crystal, symmetry, system, experimental value, functional, remark, result
Ca₂Cu₂PAs, P6̄m2, "ε_[11̄00] = -0.8%, uniaxial", -, r²SCAN, -, lowest q = 0 optical phonon frequency ν_opt (minus sign if imaginary) 90.84 cm-1
CsMgI3, P63/mmc, -, -, r2SCAN+rVV10, -, vibrational contribution to the free energy at 50 K 14 meV/atom; vibrational contribution to the free energy at 100 K 3 meV/atom; vibrational contribution to the free energy at 200 K -34 meV/atom; vibrational contribution to the free energy at 298 K -83 meV/atom; vibrational contribution to the free energy at 600 K -277 meV/atom; vibrational contribution to the free energy at 1000 K -594 meV/atom
C4H4Li2O6, C2221, -, -, r2SCAN+rVV10 and r2SCAN, signs depend on the cell's orientation, e14 component of the piezoelectric stress tensor 0.09 C/m2; e25 component of the piezoelectric stress tensor -0.05 C/m2; e36 component of the piezoelectric stress tensor -0.04 C/m2
AgCuIn₂Te₄ (001), I4̄, "terminated by a half layer of Te, with CuIn beneath, from the bulk band edges", -, r2SCAN+rVV10, -, conduction band minimum below the vacuum level 4.12 eV
Ce₂Ir₇, R3̄m, -, -, r²SCAN, -, calculated VBM–CBM gap 0.00 eV
Ba₂Ca₂Mg₁₅, R3̄m, -, -, r²SCAN, "metallic, and in good metals electrons carry most of the heat", ratio of bulk to shear moduli (K/G) 1.51; P-wave velocity V_P 4.99 km/s; sound velocity v_T (shear mode) 2.96 km/s; Debye-averaged speed of sound 3.27 km/s; Θ_D 319 K; κ_min 0.65 W/(m K)
CaPt₂Si₂ (103), I4/mmm, -, -, r²SCAN, -, WF 3.98 eV
VSn₂Se₆, C2/m, -, -, PBEsol+SOC, -, density of states within about 0.2 eV of the Fermi energy 0.550 states/eV per atom; largest on-site spin moment 1.240 μB; largest orbital moment magnitude on any atom 0.040 μB
Pd₂Au₆Al, -, "(100)-oriented film, thickness: approx. 14 Å, indexing: ordered cell, substitution: Ag for outermost Au", -, PBEsol, -, density of states within about 0.2 eV of the Fermi energy 0.329 states/eV per atom
orthorhombic iodine, Cmce, -, "a = 7.159, b = 4.691, c = 9.801 Å (100 K, diffraction, on the paper's own axes)", PBE, it relaxed far from the starting structure, a-axis lattice constant 9.093 Å; lattice parameter c 9.824 Å
alpha-WB, I41/amd, -, "WB (β, orthorhombic Bf CrB-type, Cmcm): Young's modulus 608 GPa", MS2, -, isotropic shear modulus 214 GPa; aggregate Young's modulus 537 GPa; Poisson's ratio of a randomly oriented polycrystal 0.257; C11 590 GPa; C12 261 GPa; C13 247 GPa
Ca8Ir2Cu, Cm, -, -, r²SCAN, -, elastic shear modulus 13.9 GPa; Young's modulus 36.2 GPa; negative ratio of transverse to axial strain 0.30; mass per unit volume 3.93 g/cm3; bulk modulus 30.4 GPa; universal anisotropy 1.0
MgY3Ir3Zn2, Amm2, "(010) surface, 12.2 Å film", -, HSE06, doubtful: it includes the strain energy of another functional's geometry, specific surface energy 1.41 J/m2
YIr₃B₂, P6/mmm, -, -, PBEsol with spin–orbit coupling, -, energy of the highest-frequency phonon mode 90 meV
CaIrPtGe₂, I4̄m2, -, -, r²SCAN, -, V/N 18.1 Å^3/atom
TaW2Cr, F-43m, -, -, r²SCAN, -, K_0 274 GPa